Simulation summary

Crystal	Space group	System	Functional	Remark	Computed energy band gap [eV]	experimental value
RaAl2Se4	I422	-	HSE06	-	4.1	-
PdO2F2	P-1	-	B3PW91	-	2.5	-
Cs2HfCl6	Fm-3m	-	HSE06	-	5.5	optical gap = 5.6 eV (powder, photoluminescence excitation maximum of the intrinsic 375 nm emission)
LiSc2BiO6	R3	-	LDA	-	2.0	-
ScAgSe2	P212121	-	PBEsol	-	0.6	-
KYIn2Cl6	R3	-	r2SCAN+rVV10	doubtful: it relaxed to a cell whose proportions differ from the given one's by over 8%	3.7	-
KCuRe2O8	P-3	-	HSE06	-	2.5	-
CsGa3S5	P21/c	-	HSE06	-	4.0	-
C16H16N2Se4	P-1	-	HSE06+D3(BJ)	-	2.1	-
Ca5Nb4O15	P-3m1	-	GW (G₀W₀@r2SCAN)	-	4.5	-
Zr2TaIr	P42/mmc	using the Ti2TaIr cell parameters	LDA	-	0.0	-
Cs2BaThS4	P2/m	-	HSE06	-	3.0	-
Y3Au3Ag3Al2Ga	Imm2	under uniaxial strain of +2.4% in the [001] direction	PBEsol	-	0.0	-
Cs3Ca2NpS6	C2/m	-	r2SCAN+rVV10	-	0.8	-
Ac2CrO6	C2/c	-	HSE06	-	3.1	-
Cu2PdSiS4	I-42m	-	HSE06	-	0.0	-
Al2CO	R-3m	+0.75% equibiaxial strain in (10-10)	evGW0@PBEsol	-	1.9	-
Cr2FeAl	Immm	-	r2SCAN	-	0.0	-
BaAuGa2	Cmcm	using the BaCuGa2 cell parameters	r2SCAN+SOC	-	0.0	-
AuAlSe2	C2	-	HSE06	-	2.5	-
Rb2NaRh3F12	R-3m	-	r2SCAN	-	1.6	-
MgSc2GeN4	I-42m	under uniaxial strain of -1.5% in the [100] direction	GLLB-SC	-	4.9	-
KNaAmTaO5	P4/nmm	-	HSE06	-	3.6	-
RuSn2	I4/mcm	-	OFR2	-	0.0	-
AgCuCdSiTe4	I-4	-	HSE06	-	1.2	-